{"compound": "CaNiSn2Ge", "space_group": "I4mm", "method": "DFT (r2SCAN)", "out-of-plane (c-axis) ρλ product [10⁻¹⁶ Ω m²]": 21.62}
{"compound": "Ca₃Pd₆PtB₂", "space_group": "No. 166", "method": "DFT (r2SCAN)", "EFG V_zz (Pd) [×10²¹ V/m²]": -9.87, "palladium electric field gradient (EFG) asymmetry parameter": 0.50, "modulus of the palladium nuclear quadrupole coupling e²Qq/h [MHz]": 157, "highest-frequency Pd NQR line [MHz]": 45.2, "EFG V_zz (B) [×10²¹ V/m²]": -0.51, "boron electric field gradient (EFG) asymmetry parameter": 0.00}
{"compound": "rhombohedral perovskite LaGaO₃", "system": "magnesium on the gallium site", "method": "r2SCAN with HSE06 band edges", "ε(0/−) − E_v [eV]": 0.62, "E_c − ε(0/−) [eV]": 4.85}
{"compound": "Bi₆Cr₅Se₁₆", "space_group": "No. 2", "method": "DFT (r2SCAN)", "ΔH_f [eV/atom]": -0.57}
{"compound": "UNpN4", "space_group": "R-3m", "method": "hybrid DFT (HSE06)", "computed E_g (one spin channel) [eV]": 1.85}
{"compound": "K₂SI₃Br₃", "space_group": "No. 42", "system": "+2.4% biaxial strain parallel to (001)", "method": "r2SCAN+D3(BJ)", "remark": "doubtful", "hole effective mass m_h* harmonically averaged over directions [m0]": 0.856}
{"compound": "Cu₂AgZn", "space_group": "No. 63", "method": "DFT (r2SCAN)", "mean Cu Bader volume [Å3]": 12.5, "mean Ag Bader volume [Å3]": 16.5, "mean Zn Bader volume [Å3]": 12.2}
{"compound": "TiCo2P2", "space_group": "P-3m1", "method": "DFT (PBEsol)", "stiffness matrix element C33 [GPa]": 282.3, "stiffness matrix element C44 [GPa]": 104.6, "Voigt-Reuss-Hill Poisson ratio ν_VRH": 0.303, "longitudinal wave velocity of the polycrystalline aggregate [km s⁻¹]": 7.168, "polycrystalline transverse sound velocity [km s⁻¹]": 3.809, "Debye temperature from elastic wave velocities [K]": 544.2}
{"compound": "amorphous (Ga₂O₃)₀.₄₃₈(In₂O₃)₀.₂₁₅(ZnO)₀.₃₄₇", "method": "r2SCAN with HSE06's shift", "remark": "a learned potential made the glass", "n at 633 nm": 1.986}
{"compound": "Sr₂MgPd₄As₃", "space_group": "No. 115", "method": "DFT (r2SCAN)", "mean atomic volume [Å3/atom]": 20.0}
{"compound": "Ca₂Ir₂ZnGa₃", "space_group": "No. 8", "method": "DFT (r2SCAN)", "mean atomic volume [Å3/atom]": 19.3}
{"compound": "Sc₅Co₄Pd", "space_group": "No. 123", "method": "DFT (r2SCAN)", "rigidity modulus [GPa]": 61.4, "modulus of elasticity in tension [GPa]": 154, "Poisson's coefficient ν": 0.25, "ρ [g/cc]": 5.88, "bulk modulus under hydrostatic loading [GPa]": 103, "Ranganathan–Ostoja-Starzewski anisotropy index": 0.01}
{"compound": "orthorhombic Ni₄Nb₂O₉", "space_group": "No. 60", "method": "r2SCAN+U", "bulk modulus B [GPa]": 180}
{"compound": "RbSb", "space_group": "No. 19", "method": "r2SCAN+rVV10", "CBM effective mass [m0]": 0.46}
{"compound": "KBa2Ge3SbSe", "space_group": "C2/m", "method": "r2SCAN+rVV10", "ΔH_f [eV/atom]": -0.94}
{"compound": "MgTiCu₄", "space_group": "No. 216", "system": "at the lattice parameters of MgHfCu₄", "method": "DFT (r2SCAN)", "lowest Γ-point phonon frequency excluding acoustic modes (imaginary reported as negative) [cm-1]": 97.91}
{"compound": "BaCu", "space_group": "No. 166", "method": "r2SCAN+rVV10", "layer exfoliation energy [meV Å⁻²]": 38.9, "energy per atom required to isolate a layer from the bulk [meV/atom]": 165, "monolayer DOS at E_F [per eV per atom]": 0.88, "single-layer work function Φ [eV]": 2.85, "monolayer thickness t (top to bottom atomic plane) [Å]": 4.12}
{"compound": "GaAlS2Se", "space_group": "Cm", "method": "DFT (LDA)", "CBM effective mass [m0]": 0.21}
{"compound": "BaHgSe₂", "space_group": "No. 26", "method": "revPBE", "cell parameter a [Å]": 4.486, "b [Å]": 15.378, "c lattice constant [Å]": 7.832, "measured": "a = 4.358, b = 14.881, c = 7.59 Å (153 K, diffraction, on the paper's own axes)"}
{"compound": "Zr3CoN", "space_group": "Cmcm", "method": "DFT (r2SCAN)", "elastic modulus c11 [GPa]": 299, "elastic modulus c12 [GPa]": 97.1, "elastic modulus c13 [GPa]": 93.0, "elastic modulus c22 [GPa]": 263, "elastic modulus c23 [GPa]": 101, "elastic modulus c33 [GPa]": 287}
{"compound": "SrHg2Al2", "space_group": "Fmmm", "method": "AM05", "density of states N(E) averaged over approximately E_F ± 0.4 eV [states/eV per atom]": 0.376}
{"compound": "La₂ScSn₂", "space_group": "No. 127", "method": "DFT (r2SCAN)", "mean atomic volume [Å3/atom]": 30.5}
{"compound": "YBi(PO4)2", "space_group": "I-4m2", "system": "interstitial H", "method": "hybrid DFT (HSE06)", "ε(+/−) − E_v [eV]": 3.96, "E_c − ε(+/−) [eV]": 2.28}
{"compound": "AgGaTe2", "space_group": "P21/c", "method": "r2SCAN+rVV10", "EFG V_zz (Ag) [×10²¹ V/m²]": 4.80, "silver electric field gradient (EFG) asymmetry parameter": 0.27, "EFG V_zz (Ga) [×10²¹ V/m²]": 1.99, "gallium electric field gradient (EFG) asymmetry parameter": 0.73, "modulus of the gallium nuclear quadrupole coupling e²Qq/h [MHz]": 8.22, "highest-frequency Ga NQR line [MHz]": 4.46}